Simulation summary

Calculations on CaC2-type BaC₂ with DFT-r2SCAN yield a ⟨q_Bader⟩(Ba) of 1.57 e and a ⟨q_Bader⟩(C) of -0.78 e.

With DFT-r2SCAN, we obtain for AgF₂ [Cmce] a max. atomic-sphere spin moment ms of 0.48 μ_B, a mean spin splitting ⟨ΔEs⟩ of the filled bands (topmost 1 eV) of 0.040 eV, a mean spin splitting ⟨ΔEs⟩ of the empty bands (lowest 1 eV) of 0.026 eV and a relative energy of the lowest-lying non-altermagnetic spin structure (lowest altermagnet taken as zero) of 0.6 meV per magnetic atom. Experimentally, AgF2 (orthorhombic, Pbca) has an ordered moment of 0.66 μB (for Ag, 4.2 K).

With HSE06+SOC, we obtain for mobile electrons in Cu₂WO₄ [P1̄] (remark: The electrons are so heavy that they may hop rather than move in bands, which the calculation assumes) a thermoelectric power at room temperature and a carrier density of 1e+18 cm⁻³ of -702 uV/K, a thermoelectric power at room temperature and a carrier density of 1e+19 cm⁻³ of -503 uV/K, a thermoelectric power at room temperature and a carrier density of 1e+20 cm⁻³ of -306 uV/K and a thermoelectric power at room temperature and a carrier density of 1e+21 cm⁻³ of -117 uV/K.

Calculations on BaAg4Al6 [P-6m2] with DFT-r2SCAN yield a cell volume per atom of 19.4 A^3/atom.

With DFT-r2SCAN, we obtain for La2NbPt3Si4 [P-4m2] an EFG Vzz (La) of 2.28 ×10²¹ V/m², an asymmetry parameter η of the La EFG tensor of 0.71, a La quadrupolar coupling constant CQ (absolute value) of 11.4 MHz, a highest-frequency La NQR line of 2.31 MHz, an EFG Vzz (Nb) of 1.29 ×10²¹ V/m² and an asymmetry parameter η of the Nb EFG tensor of 0.00.

Calculations on a vacant indium site (Va_{In}) in In₂O₃ [Pbcn] (growth conditions most conducive to defect formation) with r2SCAN with HSE06 band edges (remark: further charges may be stable) yield a formation energy for EF in the middle of the band gap of 5.22 eV.

With DFT-HSE06, we obtain for Sn₂S₃(100) [P2₁/m] (terminated by S (out of SnS) over Sn, from the bulk band edges) a surface IP of 6.26 eV. When Sn2S3 (Pnma) is measured, the surface ionisation energy is 4.66 eV (single crystal, 300 K, XPS).

With DFT-r2SCAN, we obtain for InNb₄S₈ [F4̄3m] a ΔHf of -1.18 eV/atom.

With r2SCAN+rVV10, we obtain for K₂S [P6₃/mmc] a me* of 0.34 mₑ.

Calculations on Ta2Al3Pb [Fmmm] with DFT-PBEsol (remark: without LO-TO splitting) yield an ω_max(Γ) of 360 cm⁻¹.

Calculations on amorphous Al61Nb39 oxide with r2SCAN+rVV10 (remark: a learned potential made the glass; this method failed its lab check; its conductivities tend to be low) yield a kAF (T = 100 K) of 0.455 W m-1 K-1, a kAF (T = 150 K) of 0.673 W m-1 K-1, a kAF (T = 200 K) of 0.836 W m-1 K-1, a kAF (T = 250 K) of 0.955 W m-1 K-1, a kAF (T = 400 K) of 1.16 W m-1 K-1 and a kAF (T = 500 K) of 1.22 W m-1 K-1.

With r2SCAN+rVV10, we obtain for CuCd₂GaTe₄ [I4̄2m] an rms vibrational amplitude of copper in the c direction at 298 K of 0.144 Å, a r.m.s. amplitude of thermal vibration of Cu transverse to the c-axis at T = 298 K of 0.143 Å, an rms vibrational amplitude of cadmium in the c direction at 298 K of 0.135 Å, a r.m.s. amplitude of thermal vibration of Cd transverse to the c-axis at T = 298 K of 0.144 Å, an rms vibrational amplitude of gallium in the c direction at 298 K of 0.118 Å and a r.m.s. amplitude of thermal vibration of Ga transverse to the c-axis at T = 298 K of 0.119 Å.

With DFT-HSE06, we obtain for a tin substitutional on germanium (Sn_{Ge}) (site 2 of 7) in Y₄Ge₇ [P2₁] (site fraction 1/28) (remark: doubtful: the cells may differ in a second way, such as a distortion that only some of them made, so their differences needn't come from the stated change) a substitution energy E_sub of 0.38 eV.

Calculations on CaO [Cmcm] with OFR2 yield a cell volume per atom of 14.7 A^3/atom. As measured, CaO (Fm-3m) has a volume of 13.97 Å³/atom (293 K, diffraction).

With r2SCAN+rVV10, we obtain for As₂Te₂Se [P2₁/c] a decomposition energy (negative if stable) of 29 meV per atom.

Calculations on a neutral O vacancy in Gd11Y5O24 [C2] (site 4c at 0.1 0.35 0.99, O-rich) with DFT-r2SCAN yield a formation enthalpy of 6.85 eV.

Calculations on BaCu₄As₃ [P4/mmm] with DFT-r2SCAN yield an electron occupation of the 5p subshell per barium atom of 6.0, an occupied Ba 5p band centre relative to EF of -13.62 eV, an electron occupation of the 3d subshell per copper atom of 9.7, an occupied Cu 3d band centre relative to EF of -3.08 eV, an electron occupation of the 4s subshell per arsenic atom of 1.7 and an occupied As 4s band centre relative to EF of -11.19 eV.

Calculations on Mg₂TiAu₃ [P4/mmm] with DFT-r2SCAN yield an average volume of magnesium atoms by Bader partitioning of 5.7 Å^3, an average volume of titanium atoms by Bader partitioning of 10.7 Å^3 and an average volume of gold atoms by Bader partitioning of 27.3 Å^3.

Calculations on Y₂FeC₂ [C2/m] (under biaxial strain of -3% in the (001) plane) with PBEsol+DMFT yield a max. long-lived d moment (PM state) of 0.514 μ_B, a largest instantaneous d-shell moment m_inst of 1.797 μ_B and a ratio of the quasiparticle effective mass to the band mass of 1.594.

With r2SCAN+rVV10, we obtain for Bi₃InSe₆ [R3m] a bulk modulus of 34 GPa.

Calculations on Mg₂MnF₆ [P3̄1m] with DFT-r2SCAN yield a phonon mean free path at which the normalized cumulative κL reaches 0.5 (BTE with r2SCAN, T = 300 K) of 21.3 nm and a 4-phonon to total scattering rate ratio for heat-carrying modes (phonon BTE, r2SCAN, 300 K) of 6.6 %.

With DFT-r2SCAN, we obtain for SmNiGe [Pnma] a ⟨q_Bader⟩(Sm) of 1.49 e, a ⟨q_Bader⟩(Ni) of -0.59 e and a ⟨q_Bader⟩(Ge) of -0.89 e.

With DFT-r2SCAN, we obtain for ordered ScGa₁.₅Al₁.₅ [Pmmm] a single-crystal elastic constant C11 of 192 GPa, a single-crystal elastic constant C12 of 46.2 GPa, a single-crystal elastic constant C13 of 42.9 GPa, a single-crystal elastic constant C22 of 184 GPa, a single-crystal elastic constant C23 of 39.0 GPa and a single-crystal elastic constant C33 of 175 GPa.

Calculations on YbB₆ [Pm3̄m] with DFT-r2SCAN yield a B–B nearest-neighbor distance of 1.65 Å and an Yb–B nearest-neighbor distance of 3.02 Å.

Calculations on ZnIn₆Sn [C2/m] with DFT-r2SCAN yield a ΔHf of 0.08 eV/atom.

Calculations on YMn₃Ge₂ [P6₃/mmc] with r2SCAN+SOC yield a MAE density of 0.60 MJ/m³, an anisotropy energy E_ani of 0.13 meV per magnetic atom, a μ₀H_a of 4.8 T, a magnetic hardness parameter of 2.74, an upper limit of the energy product of 20 kJ/m³ and a μ₀M_spin of 0.32 T.

With r2SCAN, harmonic, we obtain for Tm₃O₄F [R3̄m] a lowest zone-center optical phonon frequency from r2SCAN (imaginary modes shown as negative) of 53 cm⁻¹, a highest Γ-point phonon frequency without LO-TO splitting (r2SCAN) of 569 cm⁻¹, a lowest cell-doubling phonon frequency (r2SCAN, negative if imaginary) of 29 cm⁻¹, a largest-magnitude imaginary frequency in the r2SCAN phonon spectrum (shown as negative, 0 if none) of 0 cm⁻¹, a maximum phonon frequency (r2SCAN) of 631 cm⁻¹ and an average phonon frequency (r2SCAN) of 307 cm⁻¹.

Calculations on Ca₁₁(CN₂)₂N₆ [P4₂/mnm] (calculated at 300 K) with DFT-r2SCAN yield a frequency below which phonons contribute 90% of κL in 100 nm grains of 277 cm⁻¹.

Calculations on Ba₂SnAs₂ [P2₁/c] with r2SCAN+rVV10 yield an average volume of barium atoms by Bader partitioning of 28.8 Å^3, an average volume of tin atoms by Bader partitioning of 29.1 Å^3 and an average volume of arsenic atoms by Bader partitioning of 39.6 Å^3.

Calculations on In7Pb2 [P-31m] with HSE12s yield a lowest zone-center optical phonon frequency (negative if imaginary) of 27.48 cm⁻¹.

With r2SCAN+rVV10, we obtain for K3CePm2Se6 [C2/m] a net magnetisation (Pm-4f moments not included) of 1 μB per formula unit and a magnetization excluding the Pm 4f moments of 0.032 T.

With DFT-r2SCAN, we obtain for SrIrAl₆ [P4/mmm] an Ir–Al nearest-neighbor distance of 2.54 Å, an Al–Al nearest-neighbor distance of 2.58 Å and a Sr–Al nearest-neighbor distance of 3.30 Å.